DFT results

| Compound | Space group | System | Theory | Remark | Result | experimental value |
|---|---|---|---|---|---|---|
| C$_{10}$H$_{11}$Cl$_2$NO$_2$ | Pc | - | r²SCAN+rVV10 | - | m*$_h$,b 1.5 m_e; m$_h$ at 3° to [100] 2.1 m_e; effective mass of holes at 3° to the ab-plane normal 13 m_e | - |
| TmMoO4Cl | C2/m | - | DFT (r2SCAN) | - | constant-volume specific heat (Cv, 298 K) 0.376 J/(g K) | - |
| B$_2$GeLa$_2$O$_8$ | Pbcn | - | DFT (r2SCAN) | - | bulk modulus K 133 GPa | - |
| Ge$_5$Mn$_6$SbZr | P$\bar{6}$m2 | - | DFT (r2SCAN) | - | DOS(E$_F$) 0.35 per eV per atom | - |
| Ba$_2$FeSbSe$_5$ | Pnma | - | r²SCAN+rVV10 | - | magnitude of the Fe spin magnetic moment with spin-orbit coupling 3.49 μ_B | - |
| α-Al$_2$O$_3$ | - | defect pair of a substitutional Zn impurity at the Al site and a substitutional Zr impurity at the Al site | DFT (r2SCAN) | Zn_Al–Zr_Al(-3) has rearranged away from the named sites; some electrons of Zn_Al–Zr_Al(-3) may be the host's own | (3-/-) CTL above the VBM 7.06 eV | - |
| AsNiZr | P6$_3$/mmc | - | DFT (r2SCAN) | - | abs. cross section per particle volume (small sphere in water, 400–700 nm) 14 μm²/μm³; abs. cross section per particle volume (small sphere in water, 700–1350 nm) 6.0 μm²/μm³ | - |
| GaPt$_6$Zn$_5$ | Immm | - | DFT (r2SCAN) | - | imaginary part of the interband dielectric function at 3 eV 10; imaginary part of the interband dielectric function at 5 eV 6.3 | - |
| Ca(OH)Cl | P63mc | Mn on Ca's site, in the growth that favours it most | r²SCAN with HSE06 band edges | - | ΔE$_f$(q = +2) with the Fermi energy at the VBM -3.14 eV; ΔE$_f$(q = +1) with the Fermi energy at the VBM -1.96 eV; ΔE$_f$(q = -1) with the Fermi energy at the VBM 6.88 eV; ΔE$_f$(q = -2) with the Fermi energy at the VBM 13.37 eV; ΔE$_f$(q = -3) with the Fermi energy at the VBM 19.52 eV | - |
| Rb4CeAc3S8 | R-3m | - | r²SCAN+rVV10 | - | magnitude of the Ce spin magnetic moment with spin-orbit coupling 0.99 μ_B; total spin moment (SOC included) 0.99 μB per formula unit | - |
| Ba$_4$Nb$_3$O$_{10}$ | I4/mmm | - | DFT (r2SCAN) | - | phonon band centre 290 cm⁻¹; Θ$_D$ from the first moment of the phonon DOS 557 K; width of the widest forbidden frequency range between phonon bands 0 cm⁻¹; zero-point energy 54.0 meV per atom; constant-volume specific heat (Cv, 298 K) 0.356 J/(g K) | - |
| CaGeO$_3$ | C2/c | - | DFT (r2SCAN) | - | formation energy per atom -2.52 eV per atom | CaGeO3 (triclinic, P-1): formation enthalpy = -1285.3 kJ/mol, or -2.6642 eV/atom (298 K) |
| Hf$_3$N$_2$ | R$\bar{3}$c | - | r²SCAN+rVV10 | - | average volume per atom 13.7 A^3/atom | - |
| Cu$_4$SSe$_2$Te | I$\bar{4}$ | - | DFT (r2SCAN) | - | average atomic basin volume of copper from Bader analysis 14.2 Å3; average atomic basin volume of tellurium from Bader analysis 31.5 Å3; average atomic basin volume of selenium from Bader analysis 26.1 Å3; average atomic basin volume of sulfur from Bader analysis 22.8 Å3 | - |
| La6ScMg5 | Cmmm | - | DFT (r2SCAN) | - | elastic stiffness C11 72.2 GPa; elastic stiffness C12 2.7 GPa; elastic stiffness C13 29.2 GPa; elastic stiffness C22 72.9 GPa; elastic stiffness C23 27.8 GPa; elastic stiffness C33 44.4 GPa | - |
| CoSb2-type IrN$_2$ | - | substitutional Sb impurity at the Ir site, 1 in 16 | DD-r²SCANH | - | computed widest gap in the density of states around E$_F$ 0.540 eV; computed HOMO-LUMO gap 0.540 eV | - |
| CrO$_6$Y$_2$Zn | P$\bar{1}$ | - | r²SCAN+U | - | Curie transition temperature 16 K; magnetic transition temperature from mean-field theory (MFT) 21 K; Curie-Weiss temperature θ$_{CW}$ 21 K; total magnon bandwidth W$_{mag}$ 9.0 meV; spin-wave stiffness coefficient 23 meV Å²; A$_{exch}$ 0.17 pJ/m | - |
| Ba$_4$GdO$_{12}$Pt$_3$ | C2/m | - | DFT (r2SCAN) | - | DOS(E$_F$) 0.38 per eV per atom | - |
| Cl$_3$HgTl | Pnma | - | revTPSS | - | average volume per atom 29.5 A^3/atom | - |
| monolayer MoSSe (S side down) on NbSe2 | - | - | r²SCAN+rVV10 with HSE06 band edges | this method failed a lab check: a barrier's change between two contacts, against spectra | electron Schottky barrier 1.133 eV; hole Schottky barrier 0.815 eV | - |
| Mo(110)–antimonene monolayer interface | - | - | r²SCAN+rVV10 with HSE06 band edges | this method failed a lab check: a barrier's change between two contacts, against spectra | electron Schottky barrier 0.834 eV; hole Schottky barrier 0.635 eV | - |
| GeLuPd | P$\bar{6}$2m | - | DFT (r2SCAN) | - | shear modulus of elasticity 58 GPa; elastic modulus 151 GPa | - |
| As$_2$BaHfO$_8$ | C2/m | electrons in the conduction band | HSE06 + spin-orbit coupling | - | Seebeck coefficient S at T = 600 K and doping concentration 1e+18 cm⁻³ -589 μV/K; Seebeck coefficient S at T = 600 K and doping concentration 1e+19 cm⁻³ -394 μV/K; Seebeck coefficient S at T = 600 K and doping concentration 1e+20 cm⁻³ -218 μV/K; Seebeck coefficient S at T = 600 K and doping concentration 1e+21 cm⁻³ -70 μV/K | - |
| Ge$_2$S$_4$Si | P2$_1$/c | valence-band holes | r²SCAN + spin-orbit coupling | - | Seebeck coefficient S at T = 900 K and doping concentration 1e+18 cm⁻³ 740 μV/K; Seebeck coefficient S at T = 900 K and doping concentration 1e+19 cm⁻³ 542 μV/K; Seebeck coefficient S at T = 900 K and doping concentration 1e+20 cm⁻³ 343 μV/K; Seebeck coefficient S at T = 900 K and doping concentration 1e+21 cm⁻³ 148 μV/K | - |
| Y5Ge2O12 | C2/m | - | r²SCAN, harmonic | - | highest r2SCAN phonon frequency 681 cm⁻¹; lowest cell-doubling phonon frequency (r2SCAN, negative if imaginary) 76 cm⁻¹; ratio of upper to lower edge energy of the lowest-energy phonon gap with the r2SCAN meta-GGA (taken as 1 if gapless) 1.01; volumetric heat capacity at 298 K in the harmonic approximation (r2SCAN) 2.56 MJ/(m³·K) | - |
| indium silicon oxide glass (In$_{0.74}$Si$_{0.26}$O$_{1.63}$) | - | - | r²SCAN+rVV10 | a learned potential made the glass | ρ 5.830 g/cm3; Young's modulus E 98.599 GPa; cation coordination number (mean) 5.286; avg. bond length 2.054 angstrom; ΔE$_f$ -2.125 eV per atom | - |
| NiFe | Cmmm | - | DFT (r2SCAN) | - | average volume per atom 11.2 A^3/atom | NiFe (P4/mmm): volume = 11.49 Å³/atom (diffraction) |
| Au$_2$BaO$_4$ | I4$_1$/a | substitutional Cl impurity at the O site | r²SCAN with HSE06 band edges | further charges may be stable | unpaired electron count at charge +1 0.00; unpaired electron count at charge 0 1 | - |
| Co$_2$FeTi$_3$ | P$\bar{3}$m1 | - | DFT (r2SCAN) | - | average atomic basin volume of titanium from Bader analysis 9.9 Å3; average atomic basin volume of iron from Bader analysis 16.8 Å3; average atomic basin volume of cobalt from Bader analysis 16.6 Å3 | - |
| weberite-type O$_7$TaY$_3$ | C222$_1$ | Y on the Ta site | r²SCAN with HSE06 band edges | - | zero-phonon line energy E$_{ZPL}$ for capture of an electron by the defect with charge -1 3.85 eV; Franck-Condon shift d$_{FC}$ for capture of an electron by a center of charge -1 1.37 eV; mean energy of the phonons coupled to electron capture by a center of charge -1 54 meV; Huang–Rhys factor (lower bound) for electron capture in the -1 charge state 25.6; classical barrier for nonradiative electron capture in the -1 charge state 1.12 eV; emission maximum assuming radiative electron capture by a center of charge -1 2.48 eV | - |
| CsLaTe$_2$ | P6$_3$/mmc | - | DFT (LDA) | - | formation energy per atom -1.48 eV per atom | - |
| Cu3Te2S | Cmcm | - | DFT (r2SCAN) | - | real dielectric function ε$_1$(633 nm) 5.6; dielectric loss factor ε″ at 633 nm wavelength 13 | - |